Computed values

Compound  Symmetry  Case  Functional  Result  lab value
Cl1 Fe3 O8 Pb4  P4/mmm, No. 123  -  r²SCAN  electronic density of states near the Fermi level (within about 0.4 eV) 0.159 states/eV per atom; electron spin polarization in an energy window around EF -61.83 %; largest single-site spin moment (m_max) 4.091 Bohr magnetons  ordered moment 3.94 μB (for Fe, 10 K, neutron powder diffraction)
Ir1 O2  P42/mnm, No. 136  -  optB86b-vdW  electronic density of states near the Fermi level (within about 0.4 eV) 0.473 states/eV per atom  -
TaNb2MoS8  P-6m2  -  LDA  electronic density of states near the Fermi level (within about 0.4 eV) 0.537 states/eV per atom; largest single-site spin moment (m_max) 0.000 Bohr magnetons  -
Co3Si  I4/mmm  Ga substituting for Si, 1 in 8  r²SCAN  electronic density of states near the Fermi level (within about 0.4 eV) 0.943 states/eV per atom; electron spin polarization in an energy window around EF -61.94 %; total magnetic moment per cell 29.42 Bohr magnetons; largest single-site spin moment (m_max) 1.713 Bohr magnetons  -
Ta4AlC3 MAX phase  -  -  r2SCAN-L  electronic density of states near the Fermi level (within about 0.4 eV) 0.320 states/eV per atom  -
Co2 Fe1 Mn1 Pd6  P21/m, No. 11  -  HISS  electronic density of states near the Fermi level (within about 0.4 eV) 0.287 states/eV per atom; electron spin polarization in an energy window around EF -25.43 %; largest single-site spin moment (m_max) 4.450 Bohr magnetons  -
Co1 Ta1 Ti1 W1  F-43m, No. 216  -  GGA-PBEsol  electronic density of states near the Fermi level (within about 0.4 eV) 0.655 states/eV per atom  -
Ba2 Bi1 Hg1 Sb1  P21/m, No. 11  -  GGA-PBEsol  electronic density of states near the Fermi level (within about 0.4 eV) 0.293 states/eV per atom; isotropic shear modulus μ (Hill approximation) 14.02 GPa; Hill-averaged Young's modulus 36.59 GPa; highest Γ-point phonon frequency of the simulation cell 115.2 cm^-1; polycrystalline Poisson's ratio ν (Hill average) 0.305; speed of sound (longitudinal, polycrystalline) 2.640 km s⁻¹  -